Compound & Symmetry & Theory & Result & measured \\
\hline
trigonal Al2 Cu3 Pt4 & P-3m1 & r²SCAN & unscreened plasma energy of the conduction electrons 5.78 eV; minimum unscreened plasma energy over polarizations 4.08 eV; energy of the lowest-lying plasmon 20.41 eV; plasmonic figure of merit −ε′/ε″ at 633 nm 0.60; solar absorptance at zero transmittance 35 %; daylight transmittance of a 10 nm film 31 % & - \\
tetragonal Au1 Ca5 Sn4 & P4/mmm & r²SCAN & unscreened plasma energy of the conduction electrons 5.53 eV; minimum unscreened plasma energy over polarizations 2.22 eV; energy of the lowest-lying plasmon 12.09 eV; plasmonic figure of merit −ε′/ε″ at 633 nm 0.78; solar absorptance at zero transmittance 34 %; daylight transmittance of a 10 nm film 45 % & - \\
tetragonal Ru2 V2 Y1 & I4/mmm & r²SCAN & unscreened plasma energy of the conduction electrons 3.01 eV; minimum unscreened plasma energy over polarizations 2.85 eV; energy of the lowest-lying plasmon 12.96 eV; solar absorptance at zero transmittance 45 %; daylight transmittance of a 10 nm film 21 %; hyperbolic window width 0.00 eV & - \\
tetragonal Ca2 In1 Zn1 & P4/mmm & r²SCAN & unscreened plasma energy of the conduction electrons 5.64 eV; minimum unscreened plasma energy over polarizations 4.40 eV; energy of the lowest-lying plasmon 11.50 eV; plasmonic figure of merit −ε′/ε″ at 633 nm 0.51; solar absorptance at zero transmittance 33 %; daylight transmittance of a 10 nm film 35 % & - \\
tetragonal Ag1 Au3 Cu2 & P4/mmm & r²SCAN & unscreened plasma energy of the conduction electrons 8.47 eV; minimum unscreened plasma energy over polarizations 7.86 eV; plasmonic figure of merit −ε′/ε″ at 633 nm 1.9; solar absorptance at zero transmittance 21 %; daylight transmittance of a 10 nm film 47 %; hyperbolic window width 0.00 eV & - \\
tetragonal Ba1 Ca2 Mg3 & P4/mmm & r²SCAN & unscreened plasma energy of the conduction electrons 4.14 eV; minimum unscreened plasma energy over polarizations 3.53 eV; energy of the lowest-lying plasmon 9.00 eV; plasmonic figure of merit −ε′/ε″ at 633 nm 0.53; solar absorptance at zero transmittance 33 %; daylight transmittance of a 10 nm film 38 % & - \\
monoclinic Au2 Cu1 Pd2 & C2/m & r²SCAN & unscreened plasma energy of the conduction electrons 5.25 eV; minimum unscreened plasma energy over polarizations 4.95 eV; plasmonic figure of merit −ε′/ε″ at 633 nm 0.49; solar absorptance at zero transmittance 34 %; daylight transmittance of a 10 nm film 29 %; hyperbolic window width 0.00 eV & - \\
orthorhombic Cu2 La1 Ni1 & Cmcm & r²SCAN & unscreened plasma energy of the conduction electrons 3.80 eV; minimum unscreened plasma energy over polarizations 2.83 eV; energy of the lowest-lying plasmon 11.80 eV; solar absorptance at zero transmittance 42 %; daylight transmittance of a 10 nm film 27 %; hyperbolic window width 0.00 eV & - \\
hexagonal Ba1 Hg4 Sr1 & P6/mmm & r²SCAN & unscreened plasma energy of the conduction electrons 3.88 eV; minimum unscreened plasma energy over polarizations 3.33 eV; energy of the lowest-lying plasmon 6.82 eV; plasmonic figure of merit −ε′/ε″ at 633 nm 0.56; solar absorptance at zero transmittance 41 %; daylight transmittance of a 10 nm film 39 % & - \\
orthorhombic Ag1 Au1 & Pmma & r²SCAN & unscreened plasma energy of the conduction electrons 8.21 eV; minimum unscreened plasma energy over polarizations 7.91 eV; plasmonic figure of merit −ε′/ε″ at 633 nm 4.3; solar absorptance at zero transmittance 17 %; daylight transmittance of a 10 nm film 56 %; hyperbolic window width 0.00 eV & Au0.5Ag0.5 (alloy, Fm-3m): plasma energy 9.02 eV (film, Drude term of a Drude plus two-critical-point model) \\
hexagonal Ga1 Nb1 Ni2 & P6$_3$/mmc & r²SCAN & unscreened plasma energy of the conduction electrons 2.56 eV; minimum unscreened plasma energy over polarizations 2.01 eV; energy of the lowest-lying plasmon 15.65 eV; solar absorptance at zero transmittance 46 %; daylight transmittance of a 10 nm film 12 %; hyperbolic window width 0.00 eV & - \\
hexagonal Ge2 In3 Ru1 Sc3 & P-62m & r²SCAN & unscreened plasma energy of the conduction electrons 2.27 eV; minimum unscreened plasma energy over polarizations 2.10 eV; energy of the lowest-lying plasmon 14.16 eV; solar absorptance at zero transmittance 50 %; daylight transmittance of a 10 nm film 19 %; hyperbolic window width 0.00 eV & - \\
monoclinic As2 Rh3 Sr2 & C2/m & r²SCAN & unscreened plasma energy of the conduction electrons 3.15 eV; minimum unscreened plasma energy over polarizations 0.86 eV; energy of the lowest-lying plasmon 14.03 eV; solar absorptance at zero transmittance 48 %; daylight transmittance of a 10 nm film 32 %; hyperbolic window width 0.00 eV & - \\
Mg3NiPt2 & Cmmm & r²SCAN & unscreened plasma energy of the conduction electrons 6.33 eV; minimum unscreened plasma energy over polarizations 5.80 eV; energy of the lowest-lying plasmon 15.50 eV; plasmonic figure of merit −ε′/ε″ at 633 nm 0.52; solar absorptance at zero transmittance 32 %; daylight transmittance of a 10 nm film 26 % & - \\
tetragonal Mg1 Pd6 Sn1 & P4/mmm & r²SCAN & unscreened plasma energy of the conduction electrons 4.64 eV; plasmonic figure of merit −ε′/ε″ at 633 nm 0.30; solar absorptance at zero transmittance 36 %; daylight transmittance of a 10 nm film 21 %; hyperbolic window width 0.00 eV; average interband contribution to Im(ε) in the 800–2500 nm range 39 & - \\
hexagonal Ca2 Cu3 Ge1 & P6$_3$/mmc & r²SCAN & unscreened plasma energy of the conduction electrons 3.50 eV; energy of the lowest-lying plasmon 12.53 eV; plasmonic figure of merit −ε′/ε″ at 633 nm 0.18; solar absorptance at zero transmittance 42 %; daylight transmittance of a 10 nm film 27 %; hyperbolic window width 0.00 eV & - \\
orthorhombic Ga3 Mg4 Pt1 & Pmm2 & r²SCAN & unscreened plasma energy of the conduction electrons 5.85 eV; minimum unscreened plasma energy over polarizations 3.55 eV; energy of the lowest-lying plasmon 13.22 eV; plasmonic figure of merit −ε′/ε″ at 633 nm 0.26; solar absorptance at zero transmittance 28 %; daylight transmittance of a 10 nm film 16 % & - \\
tetragonal Ag1 Cu2 O4 & I4$_1$/a & r²SCAN & unscreened plasma energy of the conduction electrons 2.05 eV; minimum unscreened plasma energy over polarizations 1.60 eV; solar absorptance at zero transmittance 56 %; daylight transmittance of a 10 nm film 30 %; hyperbolic window width 0.00 eV; average interband contribution to Im(ε) in the 800–2500 nm range 9.3 & - \\
PtZn2 & Cmcm & r²SCAN & unscreened plasma energy of the conduction electrons 6.45 eV; minimum unscreened plasma energy over polarizations 5.67 eV; energy of the lowest-lying plasmon 15.46 eV; plasmonic figure of merit −ε′/ε″ at 633 nm 0.74; solar absorptance at zero transmittance 33 %; daylight transmittance of a 10 nm film 35 % & - \\
Hf4AgN2 & Cmcm & r²SCAN & unscreened plasma energy of the conduction electrons 3.26 eV; minimum unscreened plasma energy over polarizations 2.48 eV; energy of the lowest-lying plasmon 16.08 eV; solar absorptance at zero transmittance 48 %; daylight transmittance of a 10 nm film 29 %; hyperbolic window width 0.00 eV & - \\
Sr2Pt4AgZn3 & P-4m2 & r²SCAN & unscreened plasma energy of the conduction electrons 3.73 eV; minimum unscreened plasma energy over polarizations 3.39 eV; plasmonic figure of merit −ε′/ε″ at 633 nm 0.25; solar absorptance at zero transmittance 40 %; daylight transmittance of a 10 nm film 28 %; hyperbolic window width 0.00 eV & - \\
Cu5Au4Al & P-1 & r²SCAN & unscreened plasma energy of the conduction electrons 7.42 eV; minimum unscreened plasma energy over polarizations 6.96 eV; plasmonic figure of merit −ε′/ε″ at 633 nm 2.0; solar absorptance at zero transmittance 21 %; daylight transmittance of a 10 nm film 44 %; hyperbolic window width 0.00 eV & - \\
SrAlSi & P-6m2 & r²SCAN & unscreened plasma energy of the conduction electrons 3.98 eV; minimum unscreened plasma energy over polarizations 3.23 eV; energy of the lowest-lying plasmon 12.64 eV; interband absorption onset energy 0.80 eV; solar absorptance at zero transmittance 58 %; daylight transmittance of a 10 nm film 42 % & - \\
trigonal In2 Pt1 Rh3 Y2 & P3m1 & r²SCAN & unscreened plasma energy of the conduction electrons 3.78 eV; minimum unscreened plasma energy over polarizations 3.07 eV; energy of the lowest-lying plasmon 12.07 eV; plasmonic figure of merit −ε′/ε″ at 633 nm 0.30; solar absorptance at zero transmittance 39 %; daylight transmittance of a 10 nm film 27 % & - \\